DFT results

We ran DFT (r2SCAN) on Sc₃Ag₂Sn₄ in C2/m and found that its shear modulus is 30.2 GPa, its Young's modulus is 78.5 GPa, its Poisson ratio is 0.30, its density is 6.68 g/cm³, its hydrostatic bulk modulus is 61.2 GPa and its universal anisotropy index is 1.5.
We ran HSE06+SOC on the Ga0.0625Al0.9375As–Ge0.9375Si0.0625 heterointerface on Ge0.9375Si0.0625(110) and found that its hole barrier from the first layer into the second is -1.142 eV, its computed first layer's gap is 1.937 eV and its computed second layer's gap is 0.782 eV.
We ran r²SCAN with HSE06 band edges on BiZn deposited on a-HfO₂ (remark: a learned potential made the glass; doubtful) and found that its hole barrier is 3.823 eV.
We ran r²SCAN+U on cobalt aluminate in Fd3̄m and found that its vibrational free energy (50 K) is 84 meV/atom, its vibrational free energy (100 K) is 83 meV/atom, its vibrational free energy (200 K) is 79 meV/atom, its vibrational free energy (298 K) is 69 meV/atom, its vibrational free energy (600 K) is 5 meV/atom and its vibrational free energy (1000 K) is -133 meV/atom.
We ran DFT (r2SCAN) on Sr₂Ca₃Rh₂ in C2/m and found that its permittivity at 633 nm (ε1) is -2.6 and its permittivity at 633 nm (ε2) is 14.
We ran DFT (r2SCAN) on PbSiGe2 in Pmm2 and found that its volume is 26.2 Å³ per atom.
We ran rSCAN on ZrTiPt₂Si₂ in P4̄m2 and found that its volume is 17.9 Å³ per atom.
We ran DFT (r2SCAN) on HfZrCTe in P6̄m2 and found that its unscreened plasma energy of free electrons is 3.34 eV, its least unscreened plasma energy over polarisations is 2.89 eV, its lowest plasmon is 19.07 eV, its sunlight absorbed by an opaque piece is 50 %, its daylight through a 10 nm film is 39 % and its width of hyperbolic range is 0.00 eV.
We ran r²SCAN+rVV10 on Im-3m Ta(100) on P63/mmc BaAgP(10-10) and found that its shortest distance across is 2.65 Å and its interface dipole is 0.784 eV.
When Co3NiAs8 in Cm is calculated with DFT (r2SCAN), the computed band gap is 0.00 eV.
We ran M08-SO on CdCl2-type cobalt chloride and found that its computed band gap is 7.87 eV. As measured, CoCl2 (R-3m) has an optical gap of 3.35 eV (single crystal, charge-transfer absorption edge).
We ran DFT (r2SCAN) on Ba5CaMg4 in P4/mmm and found that its volume is 44.6 Å³ per atom.
When CaLi₂Zn₂ in I4/mmm is calculated with PET-OMat-S (machine-learned potential), the formation energy is -0.10 eV per atom.
We ran r²SCAN+U on Na₂AgCuCl₅ in Cmc2₁ and found that its field gradient Vzz (Ag) is -3.75 ×10²¹ V/m², its field gradient's asymmetry (Ag) is 0.56, its field gradient Vzz (Cu) is -9.36 ×10²¹ V/m², its field gradient's asymmetry (Cu) is 0.70, its quadrupole coupling size (Cu) is 49.8 MHz and its highest NQR line (Cu) is 26.8 MHz.
We ran mTASK on Vac_S⁰ (next to 3 Al and 1 Ga) in a sheet of GaAlS₃ (periodic cell with 20 atoms) (remark: doubtful) and found that its electron affinity is 2.81 eV.
When VRh₆Zn in P4/mmm is calculated with DFT (r2SCAN), the field gradient Vzz (V) is 0.09 ×10²¹ V/m², the field gradient's asymmetry (V) is 0.00, the quadrupole coupling size (V) is 0.112 MHz, the highest NQR line (V) is 0.024 MHz, the field gradient Vzz (Zn) is 1.09 ×10²¹ V/m² and the field gradient's asymmetry (Zn) is 0.00.
We ran DFT (LDA) on C₄Cl₆ in R3̄m (P = 4.5 GPa) and found that its hole mass (harmonic mean over directions) is 1.004 m_e.
We ran HISS on a ScBiO₃(001) slab in P2₁/c (7.5 Å thin film) and found that its surface electron affinity is 1.94 eV.
When an α-lanthanum metaborate(101̄) slab (top layer 2 O, then B, from the bulk band edges) is calculated with hybrid DFT (HSE06), the surface electron affinity is 0.34 eV.
When melt-quenched amorphous hafnium lutetium silicon oxynitride (Lu/(Hf+Lu+Si) = 0.4, Si/(Hf+Lu+Si) = 0.05, N/(N+O) = 0.5) is calculated with r²SCAN+rVV10 (remark: a learned potential made the glass), the electronic dielectric constant is 5.44 and the static dielectric constant is 21.5.
When Fe₃O(TeO₃)₃Cl in P2₁/c is calculated with r²SCAN+U, the mean Bader basin volume (Fe) is 7.7 Å³, the mean Bader basin volume (Te) is 18.3 Å³, the mean Bader basin volume (Cl) is 29.1 Å³ and the mean Bader basin volume (O) is 13.7 Å³.
When CaSc₂Te₄ in C2/m is calculated with r²SCAN+rVV10, the magnetic moment is 0.00 μB per atom.
When Mg2Al2Se3Te2 in P-3m1 is calculated with HSE06+D3, the volume is 25.9 Å³ per atom.
When Rb₂KInIBr₃ in Pm is calculated with DFT-PBEsol, the shear modulus (Hill average) is 6.53 GPa, the Young's modulus (Hill average) is 17.10 GPa, the highest zone-centre vibration of the computed cell is 125.3 cm⁻¹, the energy of mixing from Rb2KInBr4 and Rb2KInI4 in the P2/m structure is 7.948 meV/atom, the Poisson's ratio (Hill average) is 0.310 and the longitudinal speed of sound in a polycrystal is 2.546 km/s.